Simulation summary

[HISS+SOC] CaBiO₂I in I4mm, no. 107, (100) surface plane, 9.9 Å film: calculated electronic band gap = 1.19 eV
[HSE06] orthorhombic perovskite strontium plumbate: calculated electronic band gap = 1.41 eV; vs experiment: band gap 1.76 eV (optical)
[HISS] Ni₂PdSe₄ in Cmmm, no. 65: calculated electronic band gap = 0.00 eV
[r2SCAN+rVV10] Zr₂Sn₃MoSe₁₂ in P312, no. 149: calculated electronic band gap = 0.00 eV
[HSE06] BaYSe₂F in P4/mmm, no. 123: calculated electronic band gap = 2.37 eV
[HSE06] Mg₃TeSe₂ in Cc, no. 9: calculated electronic band gap = 3.25 eV
[HSE06] rubidium dysprosium sulfate in Pnna, no. 52 (remark: 4f levels left out): calculated electronic band gap = 7.78 eV
[LDA] Ag₂Cu₄BiAsSe₈ in Amm2, no. 38: calculated electronic band gap = 0.00 eV
[HSE06] ZnNiF₄ in C2/c, no. 15: calculated electronic band gap = 5.81 eV
[r2SCAN] Al₃O₅H in C2/c, no. 15: calculated electronic band gap = 7.07 eV
[HISS+SOC] Mg2Cd3HgSe6 in P3m1: calculated electronic band gap = 1.52 eV
[r2SCAN+rVV10] C₆H₁₂Cl₂HgN₄Se₃ in P1̄, no. 2: calculated electronic band gap = 2.32 eV
[DD-RSH-CAM] BaMg2P2O8 in P-3: calculated electronic band gap = 9.53 eV
[r2SCAN+rVV10] AuCrSnTe₅ in Cmmm, no. 65: calculated electronic band gap = 0.00 eV
[HSE06] InGaThCl₆ in P3̄1c, no. 163: calculated electronic band gap = 4.24 eV
[BEEF-vdW] Sr2Ca2Mg2AsP3 in Cm, +1.5% shear strain between [001] and [010]: calculated electronic band gap = 1.25 eV
[r2SCAN] MgCdO2 in R3m, +3.6% biaxial strain in the (0001) plane: calculated electronic band gap = 1.21 eV
[r2SCAN] Ti₃V₃Au₂ in Pmm2, no. 25: calculated electronic band gap = 0.00 eV
[GW (G₀W₀@r2SCAN)] silicon carbide in P4₂/mnm, no. 136, -3% uniaxial strain along [100], other dimensions held: calculated electronic band gap = 3.10 eV; vs experiment: unstrained SiC (hexagonal, P63mc): band gap 3.0 eV (293 K)
[HSEsol+SOC] Y4HfZrN6 in C2/m, -1.2% biaxial strain in the (001) plane: calculated electronic band gap = 0.00 eV
[PBE] Ba₂InSbSe₅ in Cmc2₁, no. 36: calculated electronic band gap = 0.80 eV; vs experiment: band gap 1.92 eV (powder)
[HSE06+D3] rock-salt sodium fluoride in Fm3̄m, no. 225: calculated electronic band gap = 8.83 eV; vs experiment: band gap 11.5 eV
[HSE06] CsThSe₂ in P6₃/mmc, no. 194: calculated electronic band gap = 0.00 eV
[r2SCAN] ThCr2Si2-type TbIr₂Si₂ (remark: 4f levels left out): calculated electronic band gap = 0.00 eV
[r2SCAN] MnAu₈In₂ in C2/m, no. 12: calculated electronic band gap = 0.00 eV
[r2SCAN+rVV10] Al₂TiS₄ in P3m1, no. 156: calculated electronic band gap = 0.00 eV
[PBEsol] CaBeSe2 in Cm: calculated electronic band gap = 1.76 eV
[HSE06] Ti₃Mn₃O in P31m, no. 157, 1 + 1 superlattice (remark: doubtful): calculated electronic band gap = 0.00 eV
[r2SCAN] Ti4C3N in Pm-3m: calculated electronic band gap = 0.00 eV
[rev-vdW-DF2] KCdTlCl6 in P312: calculated electronic band gap = 2.20 eV
[r2SCAN] FeCoAlGe in P4mm: calculated electronic band gap = 0.00 eV
[HSE06] TlAg₅F₆ in C2/m, no. 12: calculated electronic band gap = 2.52 eV